Within DFT (r2SCAN), Sr2Zn17 (R-3m) is found to have a plasma energy of 4.34 eV, a Fermi-surface rms average of vF of 6.11 ×10⁵ m/s, a ρ0 × λ of 17.3 ×10⁻¹⁶ Ω m², a lowest free-carrier plasma energy of 4.31 eV, a max. plasma freq. of 4.41 eV and a resistivity × MFP along the best axis of 16.5 ×10⁻¹⁶ Ω m².

Within PBEsol+U, CoAl2O4 (Fd-3m) (remark: without LO-TO splitting) is found to have an ω_max(Γ) of 758 1/cm. Experiment gives CoAl2O4 (Fd-3m) a highest zone-centre phonon of 751 cm⁻¹ (powder, Raman).

Zn2SnGeP4 (I-4) was studied in hybrid DFT (HSE06), where its theoretical E_gap equals 1.9 eV.

N at the O position (N_O) in MoTeO6 (R-3) was studied in r2SCAN with HSE06 band edges, where its (3+/2+) triple donor level above the valence band equals 1.86 eV and its (3+/2+) triple donor level below the conduction band equals 1.01 eV.